Within r2SCAN+rVV10, NiBBi in C2/m is found to have a magnetic moment of 0.00 μB per atom.
Co10Ni3Pt3 in Imm2 was studied in r2SCAN, where its magnetic moment equals 1.39 μB per atom.
Within r2SCAN, LiMo2N3 in P6_3/mcm is found to have a magnetic moment of 0.17 μB per atom.
Ni2Pt8Cu in C2/m was studied in r2SCAN, where its magnetic moment equals 0.35 μB per atom.
VZn3 in P63/mmc was studied in vdW-DF-cx, where its magnetic moment equals 0.20 μB per atom.
Within r2SCAN-L, ZnCr2Se4 in Fd-3m (remark: in its own antiferromagnetic order) is found to have a magnetic moment of 0.00 μB per atom. As measured, it has a saturation moment per atom of 0.8571 μB (spinel, 2 K, magnetisation).
Within r2SCAN, ZrFe3Co3Ga6 in P-1 is found to have a magnetic moment of 0.00 μB per atom.
Within r2SCAN+U, Ba4AgCuO6 in Cmcm is found to have a magnetic moment of 0.00 μB per atom.
Within r2SCAN, TaCoSi in F-43m is found to have a magnetic moment of 0.00 μB per atom.
Heusler Ru2MnGa was studied in r2SCANh (remark: in its own antiferromagnetic order), where its magnetic moment equals 0.00 μB per atom.
Within PBEsol+SOC, Zn2EuSb2 in P-3m1 is found to have a magnetic moment of 1.38 μB per atom. As measured, it has a saturation moment per atom of 1.44 μB (trigonal CaAl2Si2-type, single crystal, in a saturating field, 2 K, SQUID magnetometry).
Within r2SCAN, Zr7NbNi4Pd4Sn8 in Imm2 is found to have a magnetic moment of 0.00 μB per atom.
NaV6O11 in Cmc21 was studied in r2SCAN+U, where its magnetic moment equals 0.50 μB per atom.
Within r2SCAN+rVV10, Eu2GeSe4 in P21/m is found to have a magnetic moment of 2.00 μB per atom.
Within r2SCAN+rVV10, CoPt3 in Pm-3m (ε_biax = +1.5% in the (001) plane) (remark: doubtful: the run may have ended in a false, metastable or unconverged electronic or spin state) is found to have a magnetic moment of 0.85 μB per atom. Experimentally, unstrained Co0.25Pt0.75 (Pm-3m) has a saturation moment per atom of 0.7 μB.
BaMoPO6 in P312 was studied in PBEsol, where its magnetic moment equals 0.11 μB per atom.
Within r2SCAN+rVV10, KCuPaSe3 in Cmcm is found to have a magnetic moment of 0.00 μB per atom.
Within r2SCAN+U, cobaltous chromate in Cmcm is found to have a magnetic moment of 0.00 μB per atom.
Heusler Co2MnGa (uniaxial strain ∥ [111]: +3%) was studied in WC, where its magnetic moment equals 1.03 μB per atom. When unstrained Co2MnGa (cubic Heusler, Fm-3m) is measured, the saturation moment per atom is 1 μB.
RuTiAl in I4mm (+6.75% [110]/[001] shear strain) was studied in r2SCAN, where its magnetic moment equals 0.32 μB per atom.
SrAs2O6 in P-31m was studied in SCAN, where its magnetic moment equals 0.00 μB per atom.
Within HSE06, Hf3VCo4 in P4/mmm (+1% biaxial strain in the (001) plane) is found to have a magnetic moment of 0.64 μB per atom.
NaTlMnCl5 in C2/c was studied in r2SCAN+U+rVV10, where its magnetic moment equals 0.50 μB per atom.
Within r2SCAN, Ag2HgGeS4 in I-4 is found to have a magnetic moment of 0.00 μB per atom.